DFT results

gamma-TiAl [P4/mmm], +3% biaxial strain in the (001) plane, other dimensions held by PET-OMAD-S (machine-learned potential) → lowest zone-center optical phonon frequency (negative if imaginary) 252.5 1/cm
CoO(OH) [Pmn21] by HSE06 hybrid DFT → theoretical band gap Eg 3.37 eV
tetragonal AlReSi [P4/nmm, No. 129] by r2SCAN+rVV10 → V/N 13.4 Å3/atom
Rh4Cu2P3 [P-3m1] by r2SCAN meta-GGA → ρ 8.48 g/cm3, decomposition energy (negative if stable) 110 meV per atom, crystal binding energy relative to isolated atoms 4.93 eV atom⁻¹, DOS at the Fermi level 0.64 per eV per atom
monoclinic BaF11LiZr2 [C2/m, No. 12] by r2SCAN meta-GGA → V/N 15.8 Å3/atom; vs observed: BaF11LiZr2 (I4/m): volume 12.59 Å³/atom (293 K, diffraction)
monoclinic MoO5SiSr [C2/c, No. 15] by r2SCAN+U → theoretical Eg (direct) 1.07 eV
trigonal HNaSi2 [P3m1, No. 156] by r2SCAN meta-GGA → ρ 1.92 g/cm3, decomposition energy (negative if stable) 51 meV per atom, crystal binding energy relative to isolated atoms 3.28 eV atom⁻¹
In2GaAs3 [I-4m2], +2.4% biaxial strain in the (001) plane, other dimensions held by DFT (PBEsol) → lowest zone-center optical phonon frequency (negative if imaginary) 51.17 1/cm
triclinic Cl3INV [P-1, No. 2] by r2SCAN+rVV10 → V/N 25.7 Å3/atom
GaAlBr4 [Pnna] by HSE06 hybrid DFT → theoretical Eg (direct) 4.87 eV
tetragonal AgAsY [P4/nmm, No. 129], non-spin-polarized by r2SCAN meta-GGA → ρ 6.63 g/cm3, crystal binding energy relative to isolated atoms 4.39 eV atom⁻¹, DOS at the Fermi level 0.159 per eV per atom
orthorhombic O9Pb3Ru2Zr [Cmmm, No. 65] by HSE06 hybrid DFT → maximum atom-resolved spin moment 1.117 Bohr magnetons
triclinic BLiO5Zn3 [P1, No. 1] by r2SCAN meta-GGA → V/N 9.8 Å3/atom
wurtzite aluminum antimonide [P63mc, No. 186], ε_biax = +0.5% in the (0001) plane by SevenNet-l3i5 (machine-learned potential) → V/N 30.4 Å3/atom; vs observed: unstrained AlSb (F-43m): volume 28.86 Å³/atom (diffraction)
trigonal As3Mn2O12Pr [P3, No. 143] by r2SCAN meta-GGA → ΔHf -1.92 eV atom⁻¹
orthorhombic BrFSn [Pnma, No. 62] by r2SCAN+rVV10 → maximum zone-center phonon frequency without the nonanalytic correction 320 1/cm, position of the strongest Raman peak between 120 and 400 cm⁻¹ 156 1/cm, scattering efficiency S of the strongest band at Raman shifts from 120 to 400 cm⁻¹ 1531.7 10⁻⁹ per cm and steradian, total Raman scattering efficiency in the 120–400 cm⁻¹ range (excluding LO modes) 1771.2 10⁻⁹ per cm and steradian, integrated intensity of the strongest Raman peak between 120 and 400 cm⁻¹ relative to the whole spectrum 56 %
monoclinic As4CaLaPd4 [C2/m, No. 12] by DFT (PBEsol) → average DOS within approximately ±0.2 eV of the Fermi level 0.385 states/eV per atom
hexagonal Ag3Pd2Sr [P6/mmm, No. 191] by the learned potential PET-MAD (at r2SCAN's structures) → MLIP pressure at the DFT cell -0.3 GPa
triclinic C3O2P [P1, No. 1] by r2SCAN+rVV10 → ΔHf -0.93 eV atom⁻¹
trigonal tin dioxide (SnO2) [P-31m, No. 162] by r2SCANh → theoretical band gap Eg 2.51 eV; vs observed: SnO2 (rutile, P42/mnm): band gap 3.7 eV
tetragonal GeLaRh [P4/nmm, No. 129] by r2SCAN meta-GGA → ΔHf -0.93 eV atom⁻¹
tetragonal Cl4Cs2Yb [I4/mmm, No. 139] by r2SCAN+rVV10 → V/N 34.7 Å3/atom
Na2Tl2OBr2 [I4/mmm] by rev-vdW-DF2 → ρ 5.59 g/cm3, decomposition energy (negative if stable) 54 meV per atom
tetragonal HfN2Ra [P4/nmm, No. 129] by r2SCAN meta-GGA → net spin moment 0.00 μB/atom
antifluorite lithium oxide, pressurized to 5 GPa by DFT-LDA → hole effective mass (harmonic mean over directions) 1.349 mₑ
tetragonal GeSi2Sn [P-4m2, No. 115] by WC (remark: doubtful: the gap is so narrow that the bands may be crossed or inverted) → theoretical band gap Eg 0.12 eV
monoclinic B4IrW4 [C2/m, No. 12] by r2SCAN meta-GGA → shear modulus 173 GPa, Young's modulus E 445 GPa
cubic Br6FeMg2 [Fm-3m, No. 225] by SevenNet-0 (machine-learned potential) → V/N 24.8 Å3/atom
tetragonal HfN3NbTi [I4mm, No. 107] by r2SCAN+SOC → average DOS within approximately ±0.2 eV of the Fermi level 0.318 states/eV per atom
Ag2HF3 [P-1] by r2SCAN meta-GGA → ΔHf -1.31 eV atom⁻¹
tetragonal BaGe4Ir4Sr [P4/mmm, No. 123], non-spin-polarized by r2SCAN meta-GGA → ΔHf -0.70 eV atom⁻¹
cubic potassium hexafluoronickelate(IV) (K2NiF6) [Fm-3m, No. 225] by r2SCAN, of the electrons alone, at long wavelengths → double refraction 0.000, optical refractive index 1.534